First-principles data

DFT-PBEsol run on La2NSF (space group C2/m) finished: cell volume per atom = 20.9 Å³/atom
DFT-r2SCAN run on ordered CsBa0.25Ca0.75F3 (space group Im-3m) finished: cell volume per atom = 20.2 Å³/atom
r²SCAN+U run on 6H-strontium manganese trioxide (space group P63/mmc) finished: cell volume per atom = 11.4 Å³/atom
MACE-MPA-0 (machine-learned potential) run on Co3Pt2 (space group P-3m1), biaxially strained by +0.75% in the (0001) plane finished: cell volume per atom = 13.3 Å³/atom
MACE-MPA-0 (machine-learned potential) run on Ca2IrGaO6 (space group C2/m) finished: cell volume per atom = 11.7 Å³/atom
DFT-r2SCAN run on HfVCAs (space group P-3m1) finished: cell volume per atom = 13.7 Å³/atom
r²SCAN+rVV10 run on BaAu2SbSe4 (space group I222) finished: cell volume per atom = 29.1 Å³/atom
DFT-r2SCAN run on ordered MgS0.6Se0.2Te0.2 (space group Imm2), 2 GPa finished: cell volume per atom = 24.5 Å³/atom
r²SCAN+rVV10 run on C22H18N4O4 (space group P-1) finished: cell volume per atom = 8.9 Å³/atom [expt.: volume = 9.47 Å³/atom (296 K, diffraction)]
PET-OMat-S (machine-learned potential) run on PtPdGe (space group P4/nmm) finished: cell volume per atom = 16.3 Å³/atom
DFT-r2SCAN run on Ta5W4Pt (space group P4/mmm) finished: cell volume per atom = 16.8 Å³/atom
DFT-r2SCAN run on CuAl2Se3S (space group P1) finished: cell volume per atom = 23.0 Å³/atom